Formula	Space group	Case	Theory	Remark	Result	measured
GaAs/AlAs0.3125P0.5Sb0.1875 on GaAs(110)	-	-	HSE06 with spin–orbit coupling	-	electron barrier from the first layer into the second -0.084 eV; hole barrier from the first layer into the second 0.389 eV; calculated first layer's gap 1.304 eV; calculated second layer's gap 1.609 eV	-
Al4SbAs3	P-43m, #215	As antisite on the Al site, growth conditions giving the lowest defect formation energy	r2SCAN+rVV10 with HSE06 band edges	-	formation energy with Fermi level at valence band top (charge +2) 1.40 eV; formation energy with Fermi level at valence band top (charge +1) 1.77 eV; formation energy with Fermi level at valence band top (charge 0) 2.58 eV; formation energy with Fermi level at valence band top (charge -1) 4.44 eV	-
Mg3La2Ca	P4/mmm, #123	dilute Al impurity	r2SCAN	it replaces Mg	heat of solution at saturation 0.17 eV; change of volume -9.5 Å³ per solute atom	-
WOBr4	I4, #79	biaxial ε_∥ = -0.75%, (001) plane	B3PW91	-	calculated smallest direct gap 2.111 eV	-
Co4Ru2ScZrC2	I4/mmm, #139	-	MS0	-	magnetic moment 0.31 μB/atom	-
ZrHfO4	Pc, #7	Si-for-Hf substitution, compositionally ordered alloy	HSE06	shallow levels aren't counted	highest stable charge 1 e	-
PtPdSrP	Imm2, #44	-	r2SCAN	-	permittivity at 633 nm (ε1) 2.4; permittivity at 633 nm (ε2) 11	-
GaCuTi	P6_3/mmc, #194	-	r2SCAN	-	largest spin moment within a sphere 0.54 μB	-
Sn2Al2Ca3	Immm, #71	-	r2SCAN	-	unscreened plasma energy of free electrons 2.59 eV; least unscreened plasma energy over polarisations 1.13 eV; lowest plasmon 12.43 eV; sunlight absorbed by an opaque piece 56 %; daylight through a 10 nm film 23 %; width of hyperbolic range 0.48 eV	-
amorphous Si0.52B0.48O1.606N0.103	-	-	r2SCAN with HSE06's shift	a learned potential made the glass	calculated Tauc gap 6.710 eV; refractive index at 633 nm 1.499	-
TiBe	Pm-3m	electrons	r2SCAN with spin–orbit coupling	The undoped crystal's own electrons and holes change the coefficient by 10 μV/K or more up to 10²¹ per cm³ at 300 K, up to 10²¹ at 600 K and up to 10²¹ at 900 K, and the second set's often at heavier doping and lower temperature too. Those values, of which some even have their sign reversed, hang on the overlap, and on giving electrons and holes the same relaxation time. HSE06 gives these bands no gap	Seebeck coefficient at 900 K (doping 1e+18 per cm³) 19 μV/K; Seebeck coefficient at 900 K (doping 1e+19 per cm³) 19 μV/K; Seebeck coefficient at 900 K (doping 1e+20 per cm³) 17 μV/K; Seebeck coefficient at 900 K (doping 1e+21 per cm³) -1 μV/K	-
Y3In5S12	P21/m	-	r2SCAN	-	hydrostatic bulk modulus 62.8 GPa	-
FeCa2O3Cl	P4/nmm, #129	-	r2SCAN+U	-	largest spin moment within a sphere 3.77 μB	ordered moment 3.89 μB (for Fe, at 4 K, by neutron diffraction, on a powder)
amorphous (Al2O3)0.342(ZrO2)0.456(TiO2)0.201	-	-	r2SCAN with HSE06's shift	a learned potential made the glass	calculated Tauc gap 4.48 eV; refractive index at 633 nm 1.979	-
KH5P2O8	P2_1/c, #14	-	r2SCAN	-	volume 11.4 Å³/atom	-
Pu3K4SbTe8	R-3m, #166	-	r2SCAN+rVV10	-	mean Bader charge (K) 0.79 e; mean Bader charge (Pu) 1.61 e; mean Bader charge (Sb) 0.76 e; mean Bader charge (Te) -1.09 e	-
KSeO2F	P21/m	-	r2SCAN	-	electronic permittivity 2.43; ionic permittivity 3.54; refractive index 1.56; birefringence 0.102; reflectance below the gap 0.048; electronic polarisability 7.06 Å³ per formula unit	-
CaO2H2	C2/c, #15	-	r2SCAN	without LO-TO splitting	highest zone-center phonon 3801 cm-1	CaO2H2 (P-3m1): highest zone-centre phonon 3620 cm⁻¹ (Raman spectroscopy)
CuEuOSe	P4/nmm, #129	-	r2SCAN	-	interband ε2 (3 eV) 0.78; interband ε2 (5 eV) 7.3	-
ZrHfCa2N4	P2/m, #10	-	r2SCAN with spin–orbit coupling	-	valence spin splitting 0.00 meV; valence spin splitting coefficient α 0.00 eV Å; conduction spin splitting 0.00 meV; conduction spin splitting coefficient α 0.00 eV Å	-
SrNa2AsH	P4/mmm, #123	-	r2SCAN	-	hole mass (in the ab plane) 0.32 m_e; hole mass (along c) 4.1 m_e	-
TaScO4	Cmmm, #65	ε_[010] = +1%, uniaxial	rSCAN	-	volume 12.0 Å³/atom	-
In2Te3	C2/m	-	r2SCAN+rVV10	-	sunlight absorbed by an opaque piece 60 %; daylight through a 10 nm film 31 %; width of hyperbolic range 0.00 eV; mean interband ε2 from 800 to 2500 nm 6.0	-
Sn4Ni3Sc4	R3, #146	double counting: fixed, kelvin: 600	PBEsol+DMFT at 600 K with a fixed double counting, paramagnetic	-	paramagnet's gap by DMFT 0.0 eV; mass enhancement by DMFT 1.07; electronic heat capacity coefficient γ by DMFT, per formula unit 18.3 mJ/(mol K²); paramagnet's largest lasting local moment along one axis by DMFT 0.00 μB; largest instantaneous local moment along one axis by DMFT 0.98 μB	-